Calculated properties

[r2SCAN+rVV10] Sr2N (Fd-3m): shear modulus = 18.2 GPa, Young's modulus = 46.7 GPa, Poisson ratio = 0.28, density = 3.70 g/cm³, hydrostatic bulk modulus = 35.2 GPa, universal anisotropy index = 0.95 [experimental value: Sr2N (R-3m): density 3.547 g/cm³ (X-ray), bulk modulus 33 GPa (synchrotron powder XRD in a diamond-anvil cell at room temperature)]
[DFT-r2SCAN] Al2Ir2Fe2TaTi (P-4m2): field gradient Vzz (Ti) = 0.11 ×10²¹ V/m², field gradient's asymmetry (Ti) = 0.63, quadrupole coupling size (Ti) = 0.663 MHz, highest NQR line (Ti) = 0.136 MHz, field gradient Vzz (Ta) = 0.75 ×10²¹ V/m²
[r2SCAN+rVV10 with HSE06 band edges] Ru (0001)/SnO2 (101) (rutile type) interface: electron barrier = 0.23 eV
[SevenNet-0 (machine-learned potential)] Cu2IrZn (P4/mmm): energy of formation = 0.0 eV per atom
[r2SCAN+rVV10] Bi3Te4 (Cmmm): interband ε2 (0.5 eV) = 6.3, interband ε2 (0.75 eV) = 1.7, interband ε2 (1 eV) = 1.2, interband ε2 (1.25 eV) = 7.8, interband ε2 (1.5 eV) = 37, interband ε2 (2 eV) = 37
[DFT-PBEsol] Na2KH3 (Immm) (remark: doubtful): hole mass (harmonic mean over directions) = 1.743 m_e
[r2SCAN+rVV10] CsLi2TaSe4 (Ama2): mean electron mass = 2.00 electron masses
[PBEsol+DMFT] AuNbTa2 (P4/mmm): largest lasting moment of a d shell in the paramagnet = 0.090 μB, largest instantaneous moment of a d shell = 1.694 μB, mass enhancement of the quasiparticles = 1.017